Formula, Space group, Method, Remark, Formation enthalpy [eV atom⁻¹], experiment
InGa2Al3As6, #156, r2SCAN+SOC, -, -0.51, -
Mg3LaZr2, #123, r2SCAN, -, 0.05, -
Ir5Pt3, P4/mmm, SevenNet-l3i5 (machine-learned potential), -, 0.03, -
TaW31, Fm-3m, r2SCAN, -, -0.02, -
manganese thiochromite, #2, HSE06, doubtful, -1.10, -
MoRe2Os, #25, r2SCAN, -, 0.07, -
ScInSe3, #22, r2SCAN+rVV10, -, -1.27, -
gallium chloride, #12, LAK, -, -1.43, "formation enthalpy -525 kJ/mol (298 K, thermochemical tables)"
Ca3Ag2Ge, #164, r2SCAN, -, -0.45, -
MgTi36SnSi16N18, P-6m2, r2SCAN, -, -1.29, -
Sc8Ta, I4/mmm, r2SCAN+SOC, -, 0.09, -
Hf3ZrSe5Te3, #156, r2SCAN+rVV10, -, -1.33, -